Calculated properties

We ran r²SCAN+rVV10 with HSE06 band edges on a cubic BaF$_{2}$ (110)/B3 AlSb (110) heterostructure and found that its valence-band offset (BaF$_{2}$ minus AlSb) is -5.98 eV and its conduction-band offset (BaF$_{2}$ minus AlSb) is 1.30 eV.
We ran r²SCAN on ordered Sr$_{0.5}$Ca$_{0.5}$O$_{2}$ (C2, #5) and found that its rate of change of the band gap with pressure is 32.5 meV/GPa, its calculated volume deformation potential of the band gap a$_{V}$ is -2.72 eV, its calculated derivative of the smallest direct gap with respect to ln V is -4.07 eV and its bulk modulus under hydrostatic loading is 83.8 GPa.
When La$_{6}$Co$_{13}$Bi intermetallic (I4/mcm, #140) is calculated with r²SCAN, the volume per atom is 19.2 Å3/atom.
We ran r²SCAN+rVV10 on a film of monoclinic NbSe$_{3}$ (10$\bar{1}$) on hexagonal Mg (10$\bar{1}$0) and found that its work of interfacial separation is 0.955 J/m2, its shortest distance across the interface is 2.49 angstrom and its Φ(NbSe$_{3}$) − Φ(Mg) is 1.11 eV.
When MgMnTiS$_{4}$ (magnesium manganese titanium sulfide) (Imma, #74) is calculated with r²SCAN, the elastic modulus c$_{11}$ is 120 GPa, the elastic modulus c$_{12}$ is 39.8 GPa, the elastic modulus c$_{13}$ is 58.6 GPa, the elastic modulus c$_{22}$ is 113 GPa, the elastic modulus c$_{23}$ is 67.4 GPa and the elastic modulus c$_{33}$ is 96.3 GPa.
When ScMnSi (scandium manganese silicide) (P4/nmm, #129) is calculated with r²SCAN, the total magnetic moment per atom is 0.00 μ_B/atom.
We ran r²SCAN+rVV10 on Cu2HgSnTe2S2 (C2, #5) and found that its intensity reflection coefficient at 450 nm is 30 %, its intensity reflection coefficient at 550 nm is 31 %, its intensity reflection coefficient at 633 nm is 32 % and its intensity reflection coefficient at 650 nm is 33 %.
When InGaS$_{3}$ (indium gallium sulfide) (Cmc2$_{1}$, #36) is calculated with rev-vdW-DF2, the volume per atom is 22.5 Å3/atom.
When Ta$_{2}$VC$_{3}$ (tantalum vanadium carbide) (P$\bar{3}$m1, #164) is calculated with PBEsol, the ΔE$_{f}$ is -0.60 eV atom⁻¹.
We ran r²SCAN+rVV10 on the MgTiO$_{3}$ (10$\bar{1}$4) (ilmenite structure)/Ag (111) interface (remark: this method failed a lab check: a work of adhesion's change between two substrates) and found that its work of separation (WoS) is 0.69 J/m2, its work of adhesion (capped at twice the metal surface energy) is 0.69 J/m2 and its contact angle θ is 116 degrees.
We ran r²SCAN on LiSc$_{2}$O$_{3}$H (Immm, #71) and found that its ΔE$_{f}$ is -2.65 eV atom⁻¹.
When FeNiB (iron nickel boride) (Fmmm, #69) is calculated with r²SCAN, the maximum on-site magnetic moment is 2.47 μ_B, the saturation magnetization is 1.07 T, the absolute spin polarisation at the Fermi level is 19 % and the energy advantage of parallel spin alignment over the best alternative arrangement is 5 meV per magnetic atom.
When LaMgZnGa2 (I-4m2) is calculated with r²SCAN, the elastic modulus c$_{11}$ is 126 GPa, the elastic modulus c$_{12}$ is 37.5 GPa, the elastic modulus c$_{13}$ is 42.0 GPa, the elastic modulus c$_{33}$ is 115 GPa, the elastic modulus c$_{44}$ is 61.4 GPa and the elastic modulus c$_{66}$ is 51.4 GPa.
When FrY$_{2}$F$_{7}$ (francium yttrium fluoride) (Cmmm, #65) is calculated with r²SCAN, the average electron effective mass is 0.53 m0.
We ran PBEsol on In$_{3}$NAs$_{2}$ (P3m1, #156) and found that its volume per atom is 23.6 Å3/atom.
We ran r²SCAN+rVV10 shifted to the HSE06 gap on Ho$_{7}$FeI$_{12}$ (holmium iron iodide) (R$\bar{3}$, #148) (remark: 4f levels left out) and found that its calculated absorption onset relative to the band gap is 0.08 eV, its direct absorption onset at α = 10 μm⁻¹ is 2.23 eV, its absorption coefficient at 589 nm from direct transitions is 5.3 per μm and its ideal PCE at 0.5 μm absorber thickness (direct transitions only) is 13.8 %.
When FePt$_{6}$Cu intermetallic (Fm$\bar{3}$m, #225) is calculated with HSE06 (remark: not the ground state), the DOS within ~0.4 eV of E$_{F}$ is 0.495 states/eV per atom, the spin polarization near the Fermi level is 10.08 % and the highest spin moment of any atom is 3.776 μ_B.
When Ni$_{8}$Ga intermetallic (I4/mmm, #139) is calculated with r²SCAN, the maximum on-site magnetic moment is 0.62 μ_B, the saturation magnetization is 0.50 T, the absolute spin polarisation at the Fermi level is 61 % and the energy advantage of parallel spin alignment over the best alternative arrangement is 30 meV per magnetic atom.
We ran PET-OMat-S (machine-learned potential) on Mg4PtRh (Cmmm) and found that its ΔE$_{f}$ is -0.52 eV atom⁻¹.
We ran BLYP on Rb$_{4}$Ge(P$_{2}$Se$_{6}$)$_{2}$ (Pca2$_{1}$, #29) (remark: it relaxed far from the starting structure) and found that its ΔE$_{f}$ is -0.56 eV atom⁻¹.
We ran rVV10 on C$_{10}$H$_{4}$Br$_{2}$N$_{4}$S$_{4}$ (P2$_{1}$/c, #14) (at 2 GPa) and found that its volume per atom is 13.5 Å3/atom. Measurements on C10H4Br2N4S4 (P21/c) at ambient pressure find a volume of 15.41 Å³/atom (296 K, diffraction).
We ran r²SCAN shifted to the HSE06 gap on Li2NpGeSe4 (P2/m) and found that its calculated absorption onset relative to the band gap is 0.14 eV, its direct absorption onset at α = 10 μm⁻¹ is 2.54 eV, its absorption coefficient at 589 nm from direct transitions is 6.5 per μm and its ideal PCE at 0.5 μm absorber thickness (direct transitions only) is 27.6 %.
We ran r²SCAN+rVV10 on C12H7CuN6O2 (P21) and found that its electric field gradient V$_{zz}$ at Cu is 1.20 ×10²¹ V/m², its quadrupole asymmetry parameter for copper is 0.65, its Cu NQCC (absolute value) is 6.38 MHz and its highest nuclear quadrupole resonance frequency of copper is 3.41 MHz.
When ScZr$_{4}$In$_{5}$ intermetallic (P4/mmm, #123) is calculated with r²SCAN, the Drude plasma energy ħΩ_p is 4.45 eV, the r.m.s. Fermi speed is 5.40 ×10⁵ m/s, the interconnect figure of merit ρλ is 14.2 ×10⁻¹⁶ Ω m², the plasma frequency along the direction where it is lowest is 3.01 eV, the largest intraband plasma frequency is 5.02 eV and the resistivity scaling figure of merit ρλ for the best axis is 11.3 ×10⁻¹⁶ Ω m².
We ran HSE06 on a silicon-on-magnesium antisite in wadsleyite (dimagnesium silicate) (Imma, #74) (site 8g at 0.25 0.63 0.25) (remark: further charges may be stable) and found that its trap level E$_{t}$ − E$_{v}$ (+2/0) is 4.66 eV and its trap depth E$_{c}$ − E$_{t}$ (+2/0) is 1.97 eV.
We ran r²SCAN on ZnScCrS4 (Imma) (remark: without LO-TO splitting) and found that its highest-frequency Γ mode without LO–TO splitting is 394 1/cm.
When Sc$_{6}$Te$_{3}$SeS$_{2}$ (C2/m, #12) is calculated with r²SCAN, the ε″ (interband, 3 eV) is 5.4 and the ε″ (interband, 5 eV) is 7.8.
When Fe$_{3}$Al$_{2}$Si$_{4}$ (iron aluminum silicide) (Cmcm, #63) is calculated with r²SCAN, the N_3d(E$_{F}$) of Fe in states/(eV·Fe atom) is 0.34, the N_3p(E$_{F}$) of Al in states/(eV·Al atom) is 0.049 and the N_3p(E$_{F}$) of Si in states/(eV·Si atom) is 0.061.
When RbKGa2F8 (I-4) is calculated with r²SCAN, the volume per atom is 16.5 Å3/atom.
When amorphous 52SnO$_{2}$–28ZnO–20GeO$_{2}$ (mol%) is calculated with r²SCAN+rVV10 (remark: a learned potential made the glass), the dens. is 5.956 g/cm^3, the tensile modulus is 108.566 GPa, the average cation coordination is 5.228, the bond length averaged over all bonds is 2.006 angstrom and the formation energy is -1.707 eV atom⁻¹.
When a zirconium–lithium defect pair (Zr$_{Hf}$–Li$_{i}$) in monoclinic hafnium dioxide (P2$_{1}$/c, #14) is calculated with r²SCAN (remark: some electrons of Zr_Hf–Li_i(0) may be the host's own), the trap level E$_{t}$ − E$_{v}$ (+1/0) is 4.35 eV.
When CBi2 (P2/m) is calculated with r²SCAN+rVV10, the volume per atom is 26.5 Å3/atom.